DFT results

According to r2SCAN+rVV10, BiP (bismuth phosphide) (#12) has a bare conduction-electron plasma energy E_p of 4.55 eV, an unscreened plasma energy (minimum over polarisation directions) of 0.75 eV, a lowest plasmon excitation energy of 15.70 eV, a solar absorptance at zero transmittance of 44 %, a luminous transmittance T_lum for a 10 nm thin film of 23 % and a hyperbolic bandwidth of 1.30 eV.
At the r2SCAN+U level, NiAl2O4 (nickel aluminate) (#8) shows an electron effective mass along [010] of 6.8 m_0.
According to r²SCAN, Pd5ZnAl6 (#10) has a formation enthalpy of -0.74 eV atom⁻¹.
Experiment gives MnSc2S4 (Fd-3m) an ordered moment of 5.27 μB (cubic spinel, single crystal, for Mn, 1.38 K, single-crystal neutron diffraction refinement). According to r²SCAN, MnSc2S4 (Fd-3m) has a maximum on-site magnetic moment of 4.22 Bohr magnetons, a saturation magnetization of 0.00 T and a min(E_non-FM) − E_FM of -7 meV per magnetic atom.
At the r2SCAN+rVV10 shifted to the HSE06 gap level, BaLaNiTe3 (#63) shows a refractive index along the a axis at 589 nm of 3.25, a refractive index for 589 nm light polarised parallel to the b-axis of 2.93 and a refractive index n_c at 589 nm of 3.00.
According to r2SCAN+rVV10, Cs2GeICl3 (#62) has a calculated E_g of 2.59 eV.
At the r²SCAN level, RuIr3O8 (Immm) shows an imaginary part of the interband dielectric function at 3 eV of 2.9 and an imaginary part of the interband dielectric function at 5 eV of 5.4.
According to r2SCAN+rVV10, Ba4LaO5 (#79) has a shear modulus μ of 40 GPa and a tensile modulus of 103 GPa.
According to r2SCAN+rVV10, Bi(NO3)(SeO3) (C2/c) has a V_zz(Bi) of -24.7 ×10²¹ V/m², a η_Q(Bi) of 0.42, a magnitude of the Bi quadrupole coupling constant of 252 MHz, a highest ν_NQR(Bi) of 41.4 MHz, a V_zz(N) of 0.64 ×10²¹ V/m² and a η_Q(N) of 0.30.
At the r²SCAN level, Nd4Si3S12 (#161) shows a Nd 5d orbital occupancy per atom of 1.7, a Si 3p orbital occupancy per atom of 2.2, a S 3p orbital occupancy per atom of 4.7 and a sulfur 3p band centre (filled states only, valence band top at zero) of -2.24 eV.
Experiment gives ThNi2Si2 (ThCr2Si2 type, I4/mmm) a density of 8.49 g/cm³ (X-ray density, X-ray diffraction). At the r²SCAN level, ThNi2Si2 (#129) shows a ρ of 8.63 g/cm^3, a signed distance to the hull of all other phases (positive above) of -75 meV per atom, an atomization energy per atom of 5.79 eV atom⁻¹ and a DOS at E_F of 0.37 per eV per atom.
At the r²SCAN level, KPtF6 (potassium hexafluoroplatinate(V)) (#148) shows a hyperbolic bandwidth of 0.08 eV and an absorptive part ε_2 of the interband dielectric function averaged from 800 to 2500 nm of 0.01.
At the r2SCAN+rVV10 level, CsAg2TiCl8 (#2) shows an average Bader charge of Cs of 0.89 e, an average Bader charge of Ag of 0.74 e, an average Bader charge of Ti of 2.11 e and an average Bader charge of Cl of -0.56 e.
At the PBEsol+DMFT level, MoWIr4Si2 (#123) shows a calculated E_g of 0.00 eV.
At the r²SCAN level, the (100) surface of Rb2GeB4O9 (P21) (ending in O over O) shows a calculated electronic band gap of the surface of 4.24 eV.
According to r²SCAN, Y2Ga3Al (Cm) has an imaginary part of the interband dielectric function at 3 eV of 19 and an imaginary part of the interband dielectric function at 5 eV of 7.2.